Simulation summary

At the r²SCAN level, Sr6YSc(BO3)6 [R-3] shows a pressure derivative of the highest mode frequency of 7.1 cm-1/GPa, a Grüneisen parameter of the highest-frequency mode of 0.42, a minimum Grüneisen coefficient of vibrational modes with wavenumbers of at least 50 cm-1 of -0.4 and an elastic bulk modulus of 77 GPa.
At the r²SCAN level, La₃MgIr₂ [Ibam] shows a mean Bader atomic volume of lanthanum of 25.0 Å3, a mean Bader atomic volume of magnesium of 14.7 Å3 and a mean Bader atomic volume of iridium of 39.8 Å3.
According to r2SCAN+SOC, Na₂CeCdO₄ [P2/m] has a VB spin splitting of 0.00 meV, a VB spin-splitting coefficient α of 0.00 eV Å, a conduction-electron spin splitting of 0.00 meV and a k-linear conduction-band spin-splitting coefficient of 0.00 eV Å.
According to DD-RSH-CAM, Bi2Se3O10 [C2/c] has a calculated maximum gap around the Fermi energy of 6.452 eV and a calculated HOMO-LUMO gap of 6.452 eV.
According to GGA-PBEsol, Sr₂Cu₂CoO₂S₂ [I4/mmm] has a volume of 14.9 Å³ per atom. Experimentally, it has a volume of 15.68 Å³/atom (diffraction).
At the r²SCAN level, Sc2GaSi [Amm2] shows a PDOS(E_F) of scandium 3d orbitals per eV per atom of Sc of 0.93, a PDOS(E_F) of gallium 4s orbitals per eV per atom of Ga of 0.010, a PDOS(E_F) of gallium 4p orbitals per eV per atom of Ga of 0.27 and a PDOS(E_F) of silicon 3p orbitals per eV per atom of Si of 0.16.
According to r2SCAN+rVV10, Sn₄AsSeS₂ [P2/m] has a plasma energy ħω_p of 4.34 eV, a r.m.s. Fermi speed of 7.58 ×10⁵ m/s, a ρ_0λ product of 21.0 ×10⁻¹⁶ Ω m², an ω_p,min of 3.97 eV, a maximum plasma frequency of 4.55 eV and a resistivity–mean free path product along the best axis of 18.9 ×10⁻¹⁶ Ω m².
At the r²SCAN level, SrNi2In9 [P6/mmm] shows a magnitude of the Ni quadrupole coupling constant of 3.89 MHz and a highest Ni NQR frequency of 1.95 MHz.
At the HSE level, LiGdSi₂N₄ [I4̄] shows a heat of formation of -1.29 eV per atom.
According to r²SCAN, Fe4NiPt4 [I4/mmm] has a spectral reflectance R(λ) at 450 nm of 61 %, a spectral reflectance R(λ) at 550 nm of 61 %, a spectral reflectance R(λ) at 633 nm of 60 % and a spectral reflectance R(λ) at 650 nm of 60 %.
At the r2SCAN+rVV10 level, non-crystalline IGTO (Sn:Ga:In = 45:37:18) (remark: a learned potential made the glass) shows a gravimetric density of 6.196 g/cc, a Young's modulus (Y) of 117.658 GPa, a cation coordination number (mean) of 5.362, a bond length averaged over all bonds of 2.027 Å and a formation energy of -1.839 eV per atom.
According to r²SCAN, TiMnPt₂ [P4/mmm] has a magnitude of the Mn quadrupole coupling constant of 1.45 MHz and a highest Mn NQR frequency of 0.434 MHz.
At the PBEsol+U level, U2O2Cl5 [Cmmm] (remark: doubtful) shows a calculated band gap of 0.00 eV.
According to r²SCAN, Mg₂Pt₂Zn [Immm] has a PDOS(E_F) of platinum 5d orbitals per eV per atom of Pt of 0.15 and a PDOS(E_F) of zinc 3d orbitals per eV per atom of Zn of 0.009.
At the r2SCAN+U level, BaSrCu₄V₄O₁₆ [I4̄2d] shows a volume of 12.6 Å³ per atom.
According to r²SCAN, La2Ni3ZnAs4 [P-4m2] has a PDOS(E_F) of lanthanum 5d orbitals per eV per atom of La of 0.23, a PDOS(E_F) of lanthanum 4f orbitals per eV per atom of La of 0.11, a PDOS(E_F) of nickel 3d orbitals per eV per atom of Ni of 0.57, a PDOS(E_F) of zinc 3d orbitals per eV per atom of Zn of 0.011, a PDOS(E_F) of arsenic 4s orbitals per eV per atom of As of 0.037 and a PDOS(E_F) of arsenic 4p orbitals per eV per atom of As of 0.28.